DFT results

Calculations on IrRhYB2 [I-4m2, no. 119] with r2SCAN yield an electrons per atom (filled shells, B 2p) of 2.5 and a band centre from the Fermi level (filled shells, B 2p) of -4.08 eV. With r2SCAN, we obtain for SnZn2Ag4 [I4/mmm, no. 139] a states at the Fermi level of 0.29 per eV per atom. Calculations on WZ InP (uniaxial [1-100] strain of -0.75%) with SCAN+rVV10 yield a volume of 25.2 Å³ per atom. In the lab, unstrained InP (F-43m) shows a volume of 25.03 Å³/atom (diffraction). With PBEsol + SOC, we obtain for SrSnP [P4/nmm] a phonon-limited resistivity at 300 K of 36.0 μΩ cm. With HSE06 + SOC, we obtain for YAuGe [P63mc] a undoped carriers of each sign (300 K) of 1.4e+20 per cm³, a undoped carriers of each sign (600 K) of 1.8e+20 per cm³ and a undoped carriers of each sign (900 K) of 2.4e+20 per cm³. With r2SCAN+rVV10, we obtain for CuV2Te4 [Fd-3m] a nearest neighbours (Cu–Te) of 2.51 Å and a nearest neighbours (V–Te) of 2.74 Å. Calculations on CuGdO2 [P6_3/mmc, no. 194] with PBEsol yield a static dielectric constant of 12.4. Calculations on ordered Cd0.4Zn0.6S0.6Te0.4 [R3m, no. 160] with r2SCAN0 yield a computed smallest direct gap of 1.508 eV. Calculations on BaGaGeH [P3m1] (at 600 K) with r2SCAN yield a cubic forces at classical thermal displacements percent of harmonic of 30 and a tunnelling percent of conductivity of 3. Calculations on pseudowollastonite-type SrSiO3 (under biaxial strain of -1.5% in the (010) plane) with MACE-MPA-0 (machine-learned potential) yield an energy relative to the unstrained cell of 3.121 meV/atom and a mean in-plane stress, positive in tension of -2.180 GPa. Calculations on In0.625Al0.375As/InP on InP(001) with HSE06 + SOC yield an electron barrier from the first layer into the second of -0.0466 eV, a hole barrier from the first layer into the second of 0.282 eV, a computed first layer's gap of 1.15 eV and a computed second layer's gap of 1.38 eV. With r2SCAN + SOC, we obtain for holes in LaSi3N5 [P212121] a highest power factor over relaxation time (300 K) of 9.7 ×10¹⁰ W/(m K² s), a highest power factor over relaxation time (600 K) of 15 ×10¹⁰ W/(m K² s) and a highest power factor over relaxation time (900 K) of 15 ×10¹⁰ W/(m K² s).